At the RS-DDH level, Ba2AuO2Br (R-3m) shows a theoretical smallest direct gap of 4.411 eV.
According to r2SCAN, Y$_3$Rh$_2$Au$_3$ (P$\bar{6}$2m, #189) has a plasma energy in r2SCAN of 3.80 eV, a resistivity at 300 K of a square wire 8 nm wide in r2SCAN of 34.6 μΩ cm, a phonon-limited resistivity at 77 K by Ziman's formula in r2SCAN of 5.97 μΩ cm, a Drude lifetime of the electrons at 300 K in r2SCAN of 11.6 fs, a rise of the phonon-limited resistivity with temperature at 300 K in r2SCAN of 0.345 % per K and a ratio of the highest to the lowest resistivity by direction in r2SCAN of 1.44.
In the lab, MgSiO3 (orthorhombic perovskite (Pbnm), Pnma) shows a shear modulus of 175 GPa (300 K, Brillouin light scattering). In the lab, MgSiO3 (phase not stated) shows a Young's modulus of 90 GPa (ceramic). According to N12, LiNbO3-type MgSiO$_3$ has a hole mass (harmonic mean over directions) of 1.845 m_e, a shear modulus (Hill average) of 154.9 GPa, a Young's modulus (Hill average) of 382.9 GPa, an elastic constant C11 of 495.9 GPa and an elastic constant C12 of 163.4 GPa.
At the r2SCAN level, Ti5Ge3 on InAlAs2(110) shows an interface energy of 0.74 J/m².